DFT (r2SCAN) predicts that Ta substituting for Zr in Zr4PtGa in I422 (1 in 16) has a lattice constant a of 6.677 Å, a c of 5.397 Å, an average bond length at the dopant site (15 nearest neighbors) of 3.220 Å and a volumetric strain based on volume per atom of -1.114 %.

DFT (r2SCAN) gives Sc3RuC4 in Immm a mean atomic volume of 12 Å³/atom. Experimentally, it has a volume of 11.51 Å³/atom (293 K, diffraction).

r2SCAN+rVV10 gives Ba2RhIrSi2 in P-4m2 a minimum iridium–silicon bond distance d_min of 2.38 Å, a minimum rhodium–silicon bond distance d_min of 2.38 Å and a minimum barium–silicon bond distance d_min of 3.36 Å.

DFT (r2SCAN) gives La6IrAu2 in P21/c a total spin magnetization with SOC of 0.60 μB per formula unit.